First-principles data

BaCo(CO3)F2 (space group P63) by r2SCAN+U => average volume per atom 12.6 Å3/atom
Be2 Ca1 F8 Na2 (space group R$\bar{3}$m) by PET-MAD-S 1.6 (machine-learned potential) => heat of formation -3.56 eV per atom
Mg1 Ni1 O6 Si2 (space group C2/c), temperature: 300 by Boltzmann equation in PET-OMat, on a structure that the potential relaxed and DFT didn't (remark: without scattering by spins) => κ$_{ph}$,b (300 K, MLIP + BTE) 8.58 W m-1 K-1, c-axis lattice thermal conductivity at room temperature from the Boltzmann transport equation with a machine-learned potential 12.22 W m-1 K-1
glassy Zn$_{0.6}$Ga$_{0.15}$Sn$_{0.14}$In$_{0.11}$O$_{1.27}$ by r2SCAN+rVV10 (remark: a learned potential made the glass) => harmonic specific heat at 500 K 0.519 kJ/(kg K), harmonic specific heat at 600 K 0.533 kJ/(kg K)
Au4 Mn1 (space group I4/m) by PET-OMat-S (machine-learned potential) => lowest ω$_{opt}$(Γ) (< 0 if imaginary) 57.98 cm^-1
N8 Na4 Np3 Ta1 (space group R$\bar{3}$m) by r2SCAN => heat of formation -1.11 eV per atom
O6 Ru2 W1 (space group P$\bar{4}$2$_1$m), double counting: fixed, bands: r2scan, kelvin: 600 by r2SCAN+DMFT at 600 K with a fixed double counting => share of the density of states projected onto magnetic ions at the poorer gap edge in dynamical mean-field theory (0 if there is no gap or a wide band sets it) 0.00 %
C1 Hf1 N2 V3 (space group Imm2) by HSE06 (remark: doubtful: it includes the strain energy of another functional's geometry) => heat of formation -0.90 eV per atom
C$_{16}$H$_{11}$BrO (space group P2$_1$/c), at 0.5 GPa by rVV10 => average volume per atom 9.9 Å3/atom; vs observed: C16H11BrO (P21/c) at ambient pressure: volume = 10.64 Å³/atom (153 K, diffraction)
O1 Sc1 Sr1 (space group Cmcm) by r2SCAN => ρ$_{calc}$ 3.09 g/cc, energy above the convex hull of competing phases 100 meV/atom, E$_{coh}$ per atom 4.93 eV per atom, electronic density of states at the Fermi level N(E$_F$) 0.44 per eV per atom
Br2 C1 N2 Pb2 (space group C2/m) by r2SCAN+rVV10 => effective electron mass at 20° to the ab-plane normal 0.49 m_e, b-axis electron effective mass 0.54 m_e, conduction-band effective mass at 20° from the a axis 1.0 m_e
B1 Ba1 Ga1 O4 (space group Pccn) by r2SCAN => second-order elastic constant C$_{11}$ 119 GPa, second-order elastic constant C$_{12}$ 63.4 GPa, second-order elastic constant C$_{13}$ 60.0 GPa, second-order elastic constant C$_{22}$ 69.6 GPa, second-order elastic constant C$_{23}$ 37.4 GPa, second-order elastic constant C$_{33}$ 147 GPa
Se5 Te3 W4 (space group P3m1), +1% [1$\bar{1}$00] uniaxial strain by rVV10 => average volume per atom 23.4 Å3/atom
As2 Te5 (space group C2/m) by r2SCAN+rVV10 => total solar absorptance of an opaque surface 47 %, light transmittance τ$_v$ of a 10 nm layer 16 %, width of the hyperbolic frequency range 0.00 eV, interband ε$_2$ averaged over 800–2500 nm 22
IO3 (space group P-1) by r2SCAN+rVV10 and r2SCAN => Froehlich coupling parameter of the electron polaron 2.18, electron polaron binding energy 132 meV, polaron effective mass m*$_p$ (electron) 1.2 m_e, hole Fröhlich parameter α$_h$ 4.73, E$_b$ (hole polaron) 303 meV, mean longitudinal optical phonon energy 60 meV
Am1 Cs1 Te3 Zn1 (space group Cmcm) by r2SCAN+rVV10 => heat of formation -1.16 eV per atom
Fm$\bar{3}$m Ni(111) deposited on P6$_3$/mmc WS$_2$(0001) by r2SCAN+rVV10 (remark: this method failed a lab check: work of separation) => ideal work of separation 1.11 J/m^2
Ga1 O3 Sc1 (space group R$\bar{3}$), evaluated at temperature T = 600 K by r2SCAN => intragranular κ$_{lat}$ along the a axis (grain size 100 nm) 4.3 W m-1 K-1, phonon thermal conductivity in the b direction inside one 100 nm grain 4.3 W m-1 K-1, lattice contribution to the thermal conductivity along c within one grain of size 100 nm 3.9 W m-1 K-1
H2 Mn2 O5 S1 (space group Pnma) by r2SCAN with spin–orbit coupling => magnetic anisotropy energy density 0.15 MJ/m³, magneto-crystalline anisotropy energy E$_{MCA}$ 0.051 meV per magnetic atom
Pmmn Cu3Ge(001) on Fd-3m Ge(100) by r2SCAN+rVV10 => shortest interfacial contact distance 2.41 Å, potential step due to the interface dipole 0.00 eV
Bi4 O7 (space group P$\bar{1}$) by HSE06 => theoretical energy gap 2.18 eV; vs observed: band gap = 1.89 eV (optical gap quoted from earlier work)
YSc4 (space group I4/mmm) by r2SCAN => average volume per atom 26.6 Å3/atom
CuH10As4O16 (space group P-1) by r2SCAN+rVV10 => Pugh's ductility index (B/G) 1.72, longitudinal elastic wave velocity (v$_l$) 4.44 km/s, S-wave velocity V$_S$ 2.54 km/s, mean sound velocity v$_m$ 2.82 km/s, Debye temperature T$_D$ 390 K, lower limit of lattice thermal conductivity 1.1 W m-1 K-1
Ni1 Pt2 Zr1 (space group I4/mmm) by HISS => density of electronic states g(E) within roughly 0.2 eV on either side of the Fermi level 0.283 states/eV per atom, mean magnitude of the group velocity on the Fermi surface 6.535 10⁵ m/s, polycrystalline shear modulus in the Voigt-Reuss-Hill approximation 99.87 GPa, Young's modulus E in the Hill approximation 261.9 GPa, c$_{11}$ 309.4 GPa, c$_{12}$ 191.3 GPa
Sc2B2N (space group R-3m) by PBEsol => rigidity modulus 182 GPa, Young modulus 419 GPa
C2H12F6N2O6P2U2 (space group P-1) by r2SCAN+rVV10 (remark: without LO-TO splitting) => highest phonon wavenumber at q = 0 (without LO–TO splitting) 3406 cm^-1
O3 Pb1 Zr1 (space group P4mm) by r2SCAN => average ion-clamped dielectric constant 5.55; vs observed: O3 Pb1 Zr1 (Pbam): electronic permittivity = 4.8
La16 Ni8 O33 (space group I$\bar{4}$) by HSE06 => theoretical energy gap 0.00 eV
Mo2N3 (space group Cm) by r2SCAN => number of electrons in occupied 4d states per Mo atom 4.1, occupied Mo 4d band center relative to the Fermi level -4.52 eV, number of electrons in occupied 2p states per N atom 3.9, occupied N 2p band center relative to the Fermi level -4.61 eV
Ge1 Mg2 S4 (space group Fd$\bar{3}$m) by LDA (remark: doubtful: the gap is so narrow that the bands may be crossed or inverted) => theoretical energy gap 0.13 eV
RbTlTcBr6 (space group C2/c) by r2SCAN+rVV10 => conduction-band effective mass at 13° from the a axis 5.8 m_e, effective electron mass at 13° to the ab-plane normal 22 m_e
Hf1 Ni6 Ta1 (space group P$\bar{6}$m2), wavelength: 1240, thickness: 10 by r2SCAN, from the optical spectrum => free-carrier plasma energy 3.11 eV